DFT results

Cs<sub>2</sub>SnTe<sub>3</sub> (space group Pbca, orthorhombic)
functional: r2SCAN+rVV10
V/N: 47.3 Å³ per atom

GeNORb (space group Pca2<sub>1</sub>, orthorhombic)
functional: r2SCAN + spin-orbit coupling
r2SCAN band gap with spin-orbit coupling: 3.32 eV

R-3c Al<sub>2</sub>O<sub>3</sub> (0001) with a P-3m1 Ge<sub>2</sub>Sb<sub>2</sub>Te<sub>5</sub> (0001) overlayer
functional: r2SCAN+rVV10 with HSE06 band edges
valence-band offset (Ge<sub>2</sub>Sb<sub>2</sub>Te<sub>5</sub> minus Al<sub>2</sub>O<sub>3</sub>): 2.40 eV
conduction-band offset (Ge<sub>2</sub>Sb<sub>2</sub>Te<sub>5</sub> minus Al<sub>2</sub>O<sub>3</sub>): -5.46 eV

HoK<sub>2</sub>SmTe<sub>4</sub> (space group P2/m, monoclinic)
functional: r2SCAN+rVV10
V/N: 35.3 Å³ per atom

GaK (space group Pnma, orthorhombic)
functional: r²SCAN
unscreened Drude plasma frequency ħω_p: 2.33 eV
lowest unscreened intraband plasma energy over electric-field directions: 0.70 eV
lowest-energy plasmon: 1.52 eV
energy width of the transparent range above the plasmon: 0.00 eV
solar absorptance of an opaque sample: 61 %
luminous transmittance T<sub>lum</sub> for a 10 nm thin film: 37 %

N<sub>2</sub>OZr<sub>2</sub> (space group I4/mmm, tetragonal)
functional: GGA-PBEsol
wavenumber of the lowest-lying optical phonon at the Brillouin zone centre (negative if imaginary): 163.2 cm-1
average high-frequency dielectric constant: 5.914
static refractive index n(0) averaged over directions: 2.432

lammerite (Cu3(AsO4)2) (space group P21/c)
functional: r²SCAN
V/N: 11.4 Å³ per atom
experiment: volume 11.85 Å³/atom (diffraction)

AlAs<sub>1−x</sub>Sb<sub>x</sub> (x = 0.5)/GaAs<sub>1−x</sub>Sb<sub>x</sub> (x = 0.5) heterojunction, (001) orientation, at the in-plane lattice constant of GaP<sub>0.125</sub>Sb<sub>0.875</sub>
functional: HSE06 + spin-orbit coupling
conduction-band offset (GaAs<sub>0.5</sub>Sb<sub>0.5</sub> minus AlAs<sub>0.5</sub>Sb<sub>0.5</sub>): -0.498 eV
valence-band offset (AlAs<sub>0.5</sub>Sb<sub>0.5</sub> minus GaAs<sub>0.5</sub>Sb<sub>0.5</sub>): -0.494 eV
computed bandgap of AlAs<sub>0.5</sub>Sb<sub>0.5</sub>: 1.437 eV
computed bandgap of GaAs<sub>0.5</sub>Sb<sub>0.5</sub>: 0.445 eV